First-principles data

With r2SCAN+rVV10, we obtain for cubic thallic oxide a volume of 14.7 Å³/atom. When it is measured, the volume is 14.61 Å³/atom (diffraction).
With r2SCAN+rVV10, we obtain for SnBi (space group I-4m2, no. 119) a volume of 30.4 Å³/atom.